Simulation summary

- hexagonal WN(0001) grown on orthorhombic Ag2SO4(001): r2SCAN+rVV10 shortest distance across 2.08 Å, interface dipole -0.03 eV
- Na2Mo3F20 (space group P-3): r2SCAN+U+rVV10 shear modulus 4 GPa, Young's modulus 10 GPa
- Ba3BiSb2O9 (space group No. 164): DFT-r2SCAN electrons per atom (filled shells, Sb 5s) 0.9, band centre from the Fermi level (filled shells, Sb 5s) -9.01 eV, electrons per atom (filled shells, Sb 5p) 1.1, band centre from the Fermi level (filled shells, Sb 5p) -6.93 eV, electrons per atom (filled shells, O 2p) 5.1, band centre from the Fermi level (filled shells, O 2p) -4.72 eV
- KScSe2, (11-20) slab, approximately 14 Å thick, indexed in the ordered unit cell, with Cs on the outermost K sites: DFT (LDA) electron affinity 2.3 eV
- Ta5V (space group No. 63): DFT-r2SCAN permittivity at 633 nm (ε1) 6.1, permittivity at 633 nm (ε2) 34
- Ti3Rh2Au (space group P4/mmm): DFT-r2SCAN states at the Fermi level per eV per atom of its element (Ti 3d) 0.98, states at the Fermi level per eV per atom of its element (Rh 4d) 0.43, states at the Fermi level per eV per atom of its element (Au 5d) 0.11
- Na2W2O7 (space group Cmce): B3LYP formation energy -2.4 eV per atom; vs expt.: formation enthalpy -574.8 kcal/mol (298 K)
- FeIrAs4 (space group No. 10): DFT-r2SCAN (remark: metallic, and in good metals electrons carry most of the heat) bulk over shear modulus 1.38, longitudinal sound speed 5.60 km/s, transverse sound speed 3.40 km/s, mean sound speed 3.76 km/s, Debye temperature 440 K, minimum lattice thermal conductivity 1.1 W/(m K)
- LiV3O3F7 (space group No. 1): r2SCAN+U magnetic moment 0.1 μB per atom
- Rb2AuGaH6 (space group No. 8): DFT-r2SCAN electron mass (along b) 0.57 m_e, electron mass (at 3° from a) 1.4 m_e, electron mass (at 3° from the normal to the ab plane) 4.2 m_e
- Pd6In5Sn (space group No. 65): DFT-r2SCAN resistivity times mean free path along worst axis 12.7 ×10⁻¹⁶ Ω m²
- ordered Bi2Te2.5S0.5 (space group No. 8): r2SCAN+rVV10 electron mass within layers 0.15 m_e, electron density of states mass 0.26 m_e, effective density of conduction states at 300 K 3.3e+18 per cm³, distance to the next conduction band 0.31 eV, hole mass 0.25 m_e, hole mass within layers 0.20 m_e
- CsYbInTe3 (space group No. 63): r2SCAN+rVV10 mean Bader charge (Cs) 0.78 e, mean Bader charge (Yb) 1.50 e, mean Bader charge (In) 0.70 e, mean Bader charge (Te) -0.99 e
- Sc2Rh5SnGe2 (space group P4/mbm): DFT-r2SCAN resistivity times mean free path along worst axis 59.6 ×10⁻¹⁶ Ω m²
- Cd3BeS4 (space group P-43m): DFT-r2SCAN elastic constant (C11) 88.5 GPa, elastic constant (C12) 57.9 GPa, elastic constant (C44) 32.9 GPa
- Y11Ta5O28 (space group No. 6): DFT-r2SCAN hole mass (along b) 1.1 m_e, hole mass (along a) 7.1 m_e, hole mass (along c) 39 m_e
- La2Pt2Ga (space group No. 15): DFT-r2SCAN permittivity at 633 nm (ε1) -6.0, permittivity at 633 nm (ε2) 19
- KCuPu2S4 (space group Cmcm): DFT-HSE06 theoretical band gap 1.4 eV
- SrLaNiTaO6 (space group No. 216): DFT-HSE06 theoretical least direct gap 4.96 eV, theoretical band gap with spin-orbit coupling 4.73 eV
- Si2Te (space group No. 59): vdW-DF-cx volume 24 Å³ per atom
- Y2BiTe4 (space group No. 74): r2SCAN+rVV10, for the best-conducting or the mean polarisation energy of the lowest plasmon for the best-conducting or the mean polarisation 1.63 eV
- Nb3WC2N2 (space group No. 25): mBEEF theoretical band gap 0.0 eV
- Y2CoZnC (space group No. 123): DFT-r2SCAN interband ε2 (0.5 eV) 58, interband ε2 (0.75 eV) 30, interband ε2 (1 eV) 20, interband ε2 (1.25 eV) 17, interband ε2 (1.5 eV) 17, interband ε2 (2 eV) 16
- amorphous Si2N2O, Br on N's site, mean over sites: DFT-HSE06 (remark: this method failed its lab check in oxides; a learned potential made the glass; the carrier often lies away from the defect) transition level above valence band (+2/+1) 1.60 eV, transition level below conduction band (+2/+1) 3.08 eV, transition level above valence band (+1/0) 0.79 eV, transition level below conduction band (+1/0) 3.89 eV, transition level above valence band (0/-1) 3.68 eV, transition level below conduction band (0/-1) 1.01 eV
- LaMgIrO6 (space group P312): DFT-r2SCAN resistivity times mean free path along worst axis 62.6 ×10⁻¹⁶ Ω m², spin polarisation of current 100 %
- CsTl2PuI6 (space group No. 146): r2SCAN+U sizes of spin moments (with spin-orbit coupling, Pu) 4.77 μB, net spin moment (with spin-orbit coupling) 4.86 μB per formula unit
- C14H13N3O2S (space group No. 2): r2SCAN+rVV10 theoretical band gap 2.6 eV
- Mg2NiO3 (space group C2/m): r2SCAN+U Neel temperature 20 K, mean field temperature 34 K, Curie Weiss temperature 19 K, magnon bandwidth 15 meV, fastest magnon speed 1.4 km/s, slowest magnon speed 0.79 km/s
- PtHg2 (space group No. 123): r2SCAN+rVV10 volume 22 Å³ per atom; vs expt.: volume 21.33 Å³/atom (diffraction)
- Ca2Ir3InGa4 (space group No. 115): DFT-r2SCAN resistivity times mean free path along worst axis 35.3 ×10⁻¹⁶ Ω m²
- ZnTiNb2O8 (space group No. 3): DFT-r2SCAN hole mass (along b) 2.3 m_e, hole mass (along [101]) 2.5 m_e, hole mass (at 4° from [10−1]) 9.1 m_e
- zinc-blende beryllium selenide: DFT-r2SCAN refractive index 2.36